DFT results

* V4Mo5 [C2/m], neutral v_V (site 1 of 2), 36-atom cell, V-rich growth conditions: r2SCAN E_f 3.83 eV
* Na2CaP4O12 [P4/nbm]: r2SCAN energy above the convex hull 0.0 meV/atom, cohesive energy of the solid 5.30 eV/atom, calculated density 2.90 g/cc
* LaNi2B [P6_222]: r2SCAN spectral width of the indefinite-permittivity range 0.00 eV, mean ε2 over 800–2500 nm (interband only, no Drude term) 38
* Hf3TiS6Se2 [C2/m]: TM (remark: doubtful: it includes the strain energy of another functional's geometry) heat of formation -1.52 eV/atom
* Be2Sn2PAs3 [C2]: PBEsol lowest optical phonon frequency at Γ (imaginary shown as negative) 79.46 1/cm
* CsPbBr3 [Cmcm], biaxially strained by +3.6% in the (010) plane, cell otherwise fixed: r2SCAN lowest optical phonon frequency at Γ (imaginary shown as negative) -29.46 1/cm, average ε∞ 3.622, mean long-wavelength refractive index 1.903
* AgPF6 [Fm-3m]: r2SCAN (remark: has imaginary modes; without LO-TO splitting) highest-frequency Γ mode without LO–TO splitting 795 1/cm
* film of ZrNi3(10-10) on AlGaAs2(100) [zincblende (110)]: r2SCAN+rVV10 closest atomic contact across the interface 2.25 Å, interfacial dipole 0.37 eV
* TlCuCoCl6 [P1]: HSE06 highest Co on-site moment magnitude within atom-centered spheres 2.67 μB, highest Cu on-site moment magnitude within atom-centered spheres 0.65 μB
* α-Mg3Bi2 [P-3m1]: revTPSS modulus of elasticity in shear (isotropic) 16.8 GPa, isotropic modulus of elasticity E 44.1 GPa, orientation-averaged Poisson's ratio 0.316, elastic tensor component C11 63.7 GPa, elastic tensor component C12 34.7 GPa, elastic tensor component C13 23.1 GPa [observed: shear modulus = 13.4 GPa (resonant ultrasound spectroscopy), Young's modulus = 36 GPa (by resonant ultrasound spectroscopy)]
* rhombohedral perovskite LaGaO3, La hopping between interstitial positions, ion charge: 3, path: the easiest: r2SCAN on a learned potential's paths E_mig 0.45 eV
* Ni2FeSbO6 [R3]: r2SCAN+U (remark: without LO-TO splitting) highest-frequency Γ mode without LO–TO splitting 699 1/cm